First-principles data

AlGa₂AsSb₂ (I4̄m2), [110] axis strained by -3%, remaining dimensions unchanged by mBEEF => density of states within about 0.2 eV of the Fermi level 0.342 states/eV per atom, uniaxial stress, positive in tension -5.546 GPa
chalcopyrite Ga₀.₅Al₀.₅As (I4̄2d) by r²SCAN => energy above hull 4 meV/atom, cohesive energy 3.58 eV/atom, density 4.48 g/cm³
CaBiO2I (I4mm) by r²SCAN => lowest optical phonon at the zone centre (negative if imaginary) 50.04 cm⁻¹
PdGeS2Se (C2/m), +1.5% biaxial strain in the (010) plane, other dimensions held by r²SCAN+rVV10 => mean distance to the nearest neighbour 2.287 Å, shortest distance from Se to its first shell of neighbours 2.384 Å, longest distance from Se to its first shell of neighbours 2.442 Å
CrSmO₃ (Pnma) by r²SCAN+U => mean Bader charge (Sm) 2.19 e, mean Bader charge (Cr) 1.85 e, mean Bader charge (O) -1.35 e
ordered MgAl₁.₅In₁.₅ (C222) by r²SCAN => density of states within about 0.4 eV of the Fermi level 0.371 states/eV per atom, highest zone-centre vibration of the computed cell 243.8 cm⁻¹, energy of mixing from MgIn3 and MgAl3 in the I4/mmm structure 77.76 meV/atom
NiY₂Se (Cmcm) by r²SCAN => mean Bader charge (Y) 1.60 e, mean Bader charge (Ni) -1.63 e, mean Bader charge (Se) -1.58 e
Cu₃LaSe₃ (P3̄1m) by r²SCAN shifted to the HSE06 gap => theoretical onset above band gap 0.45 eV, onset of direct absorption at 10 per μm 2.48 eV, direct absorption at 589 nm 0.33 per μm, efficiency of an ideal solar cell 0.5 μm thick by direct absorption 14.8 %
PbSnO₂ (Pm), 3/3 superlattice by rev-vdW-DF2 => theoretical band gap 1.56 eV
Ca2Mg3Ga2 (C2/m) by r²SCAN => resistivity times mean free path along worst axis 36.9 ×10⁻¹⁶ Ω m²
In₁₃Mg₁₁ (Cmmm) by r²SCAN => states at the Fermi level 0.36 per eV per atom
Li5CoH8 (Cmmm) by HSE => theoretical least direct gap 4.53 eV, theoretical band gap with spin-orbit coupling 3.58 eV
Ti₂CSb (R3̄m) by r²SCAN => unscreened plasma energy of free electrons 5.42 eV, least unscreened plasma energy over polarisations 3.50 eV, lowest plasmon 16.11 eV, plasmonic quality −ε1/ε2 at 633 nm 0.19, sunlight absorbed by an opaque piece 41 %, daylight through a 10 nm film 28 %
HgSb₂ (I4₁22) by GGA-PBEsol => density of states within about 0.2 eV of the Fermi level 0.259 states/eV per atom
Ni₂Mg₅La (Immm) by r²SCAN => states at the Fermi level 0.63 per eV per atom
Co₅Ge₇ (I4mm) by r²SCAN => mean Bader basin volume (Co) 11.7 Å³, mean Bader basin volume (Ge) 15.0 Å³
Sn₇Ti₃O₂₀ (Cmmm), V_Ti[0], Ti-rich growth conditions, 4l position at fractional coordinates 0, 0.5, 0.3 by r²SCAN => change of net moment 0.0 μB
RhHf (Pnma) by r²SCAN => states at the Fermi level per eV per atom of its element (Hf 5d) 0.42, states at the Fermi level per eV per atom of its element (Rh 4d) 0.15
cubic CsPbCl3 (Pm-3m), holes by r²SCAN + spin-orbit coupling => Seebeck coefficient at 300 K (doping 1e+18 per cm³) 269 μV/K, Seebeck coefficient at 300 K (doping 1e+19 per cm³) 105 μV/K, Seebeck coefficient at 300 K (doping 1e+20 per cm³) 31 μV/K
C₇H₁₀O₅ (P2₁), at 3 GPa by r²SCAN+D3(BJ) (remark: without LO-TO splitting) => top optical phonon 3268 cm-1
C₆H₁₄AgN₄O₁₂ (P1̄), (001) biaxial strain, ε = +2% by HSE06+D3(BJ) (remark: doubtful: the average over energy may be far from the value at the Fermi level itself, and can even change the other way) => density of states within about 0.4 eV of the Fermi level 0.076 states/eV per atom
C36 Laves phase Ni₂Mg by r²SCAN => interband ε2 (0.5 eV) 126, interband ε2 (0.75 eV) 63, interband ε2 (1 eV) 40, interband ε2 (1.25 eV) 33, interband ε2 (1.5 eV) 26, interband ε2 (2 eV) 17
antiperovskite SnCa₃O (Pm3̄m), Snᵢ by r²SCAN with HSE06 band edges (remark: further charges may be stable) => transition level above valence band (-1/-2) 0.26 eV, transition level below conduction band (-1/-2) 0.11 eV
TlGeI₃ (Pnma) by r²SCAN and r²SCAN+rVV10 => electronic permittivity 7.28, ionic permittivity 36.6, refractive index 2.70, birefringence 0.144, reflectance below the gap 0.211, electronic polarisability 29.0 Å³ per formula unit
ordered In₀.₅Al₀.₅P₀.₇₅Sb₀.₂₅ (R3m), (112̄0) biaxial strain, ε = +2% by HISS => lowest optical phonon at the zone centre (negative if imaginary) 50.37 cm⁻¹
Au₂CuMg (P4/mmm) by r²SCAN => nearest neighbours (Cu–Au) 2.77 Å, nearest neighbours (Mg–Au) 2.77 Å
amorphous HfO₂-ZrO₂-MgO-Al₂O₃ (27 mol% ZrO₂, 25.8 mol% MgO and 12.4 mol% Al₂O₃, balance HfO₂) by r²SCAN+rVV10 (remark: a learned potential made the glass) => density 6.05 g/cm³
FeMgBa₂O₆ (Fm3̄m) by r²SCAN+U (remark: metallic, and in good metals electrons carry most of the heat) => bulk over shear modulus 1.82, longitudinal sound speed 6.08 km/s, transverse sound speed 3.43 km/s, mean sound speed 3.81 km/s, Debye temperature 487 K, minimum lattice thermal conductivity 1.3 W/(m K)
Sc₂(SeO₃)₃·3H₂O (R3c) by r²SCAN (remark: signs depend on the cell's orientation) => ions' part of the Pockels coefficient (r33) 3.54 pm/V, ions' part of the Pockels coefficient (r13) -0.78 pm/V, ions' part of the Pockels coefficient (r51) 0.07 pm/V, ions' part of the Pockels coefficient (r22) -0.01 pm/V
In₂TeO₆ (P321) by r²SCAN => energy above hull 0.0 meV/atom, cohesive energy 4.26 eV/atom, density 6.76 g/cm³, formation energy with spin-orbit coupling -1.572 eV/atom
La6CoRh2Pt (R3) by r²SCAN => energy of formation -0.56 eV/atom
CsSbS₂ (P2₁/c) by HSE => lattice constant a 7.946 Å, lattice constant b 9.987 Å, lattice constant c 7.070 Å, cell angle β 101.04 degrees; vs experiment: a = 7.715, c = 7.059 Å (structure determination, on the paper's own axes)